First-principles data

trigonal Ac3 Ga5 O14 Pb1 (P321); r2SCAN + spin-orbit coupling; valence-band spin splitting: 35 meV; CB spin splitting: 0.00 meV
AgAu5Al2 (Immm); r²SCAN (remark: metallic, and in good metals electrons carry most of the heat); B/G: 5.18; vl: 3.28 km s⁻¹; transverse speed of sound: 1.29 km s⁻¹; average sound speed v_avg: 1.46 km s⁻¹; Debye temperature (ΘD): 168 K; κL,min: 0.49 W m⁻¹ K⁻¹
tetragonal La1 Sb1 Y1 (I4/mmm); r2SCAN+rVV10; density of states at the Fermi level: 0.76 per eV per atom
monoclinic Ga8 Mg3 (C2/m); r²SCAN; K0: 58 GPa
Ca3AsN(100) [Pnma]/Si(110) [Fd-3m]; r2SCAN+rVV10; work of separation: 1.61 J/m^2; shortest interatomic distance across the interface: 1.68 Å; interface dipole potential: -2.95 eV
KUTaS6 (P312); r2SCAN+rVV10; calculated bandgap energy: 1.16 eV
monoclinic Ag1 Ca3 Ga3 (C2/m); r²SCAN; second-order elastic constant C46: 2.1 GPa
IrCoSi (P4/nmm); TPSS (remark: doubtful: it includes the strain energy of another functional's geometry); ΔHf: -0.44 eV per atom
hexagonal holmium manganite (P63cm); HSE (remark: 4f levels left out); calculated bandgap energy: 2.62 eV; vs experiment: optical gap = 1.35 eV (powder, absorption edge)
hexagonal N1 S1 Sc2 (P63/mmc); r²SCAN; ρ_calc: 3.93 g cm⁻³; energy above the convex hull of competing phases: 34 meV atom⁻¹; crystal binding energy relative to isolated atoms: 6.05 eV per atom; electronic density of states at the Fermi level N(EF): 0.42 per eV per atom
Rb2HgBr (Cmcm); r2SCAN+rVV10; Fermi-level DOS projected onto Hg 5d orbitals (per eV per Hg atom): 0.005; Fermi-level DOS projected onto Br 4p orbitals (per eV per Br atom): 0.018
tetragonal Ru1 V2 (I4/mmm); GGA-PBEsol; volume per atom: 13.0 A^3/atom
monoclinic Ga2 Se2 Te2 Zn1 (C2); r2SCAN+rVV10; zz component of the Zn electric-field-gradient tensor in its principal axis system: -0.85 ×10²¹ V/m²; ηQ(Zn): 0.39; size of the Zn NMR quadrupolar coupling CQ: 2.51 MHz; frequency of the uppermost Zn NQR line: 0.734 MHz; zz component of the Te electric-field-gradient tensor in its principal axis system: -29.3 ×10²¹ V/m²; ηQ(Te): 0.58
trigonal Ca1 S4 Sb6 (P-3m1); a learned potential, on a structure that the potential relaxed and DFT didn't; MLIP-relaxed volume (no DFT relaxation): 26.53 A^3/atom; MLIP formation energy (MLIP-relaxed structure, no DFT relaxation): -0.498 eV per atom; MLIP energy above competing phases (MLIP-relaxed structure, no DFT relaxation): 94 meV atom⁻¹
orthorhombic Ca11 Cu4 In9 (Cmmm); r²SCAN; Drude plasma frequency: 3.55 eV; rms electron group velocity at EF: 5.33 ×10⁵ m/s; product of resistivity and mean free path: 24.2 ×10⁻¹⁶ Ω m²; smallest principal plasma frequency: 1.92 eV; max. plasma freq.: 5.39 eV; resistivity–mean free path product along the best axis: 12.0 ×10⁻¹⁶ Ω m²
inverse trirutile Cr2WO6(100) slab, terminated by 3 O, with Cr2W beneath, from the bulk band edges; r2SCAN+U; surface IP: 7.50 eV
tetragonal Ra2 S6 Th1 (P42/nmc); r2SCAN+rVV10; Bader volume averaged over Ra sites: 30.2 Å3; Bader volume averaged over Th sites: 19.7 Å3; Bader volume averaged over S sites: 28.7 Å3
tetragonal Au1 In2 Sc3 (P4/mmm); PET-OMat-S (machine-learned potential); K0: 73 GPa
rhombohedral Ca2 Co1 Pt3 (R-3m); r²SCAN (remark: not the ground state); lowest Γ-point phonon frequency excluding acoustic modes (imaginary reported as negative): 79.23 cm⁻¹
tetragonal Ag1 Ga5 Y1 (P4/mmm); r²SCAN; imaginary dielectric function ε2 (interband only) at 3 eV: 13; imaginary dielectric function ε2 (interband only) at 5 eV: 5.5
monoclinic Mo3 Nb2 Ta1 W3 (Cm); r2SCAN-L; near-Fermi-level density of states (DOS, window half-width ≈ 0.4 eV): 0.502 states/eV per atom
monoclinic zirconium oxide (P21/c), F interstitial adjacent to a Ga substitutional on Zr; HSE (remark: F_i can rearrange into a lower defect); pair binding energy (energy cost of separating the pair) for (Ga_Zr-F_i) (q = -2) from Ga_Zr (q = -1) + F_i (q = -1): 0.18 eV
orthorhombic Cd2 Hg1 S2 Se1 (Cmc21), mobile electrons; HSE06 + spin-orbit coupling; maximum power factor per unit relaxation time (PF/τ) at room temperature: 1.4 ×10¹⁰ W/(m K² s); maximum power factor per unit relaxation time (PF/τ) at 600 K: 3.8 ×10¹⁰ W/(m K² s); maximum power factor per unit relaxation time (PF/τ) at 900 K: 6.8 ×10¹⁰ W/(m K² s)
trigonal Ga2 Rh3 Zr1 (P-3m1); r²SCAN; position of the reflectivity dip: 490 nm; dip reflectivity R_dip: 41 %